Simulation summary

MACE-MPA-0+D3(BJ) (machine-learned potential) run on C3H3BrO2 (space group No. 36), 1 GPa finished: volume per atom = 13 Å3/atom [observed: C3H3BrO2 (Cmc21) at ambient pressure: volume 12.01 Å³/atom (100 K, diffraction)]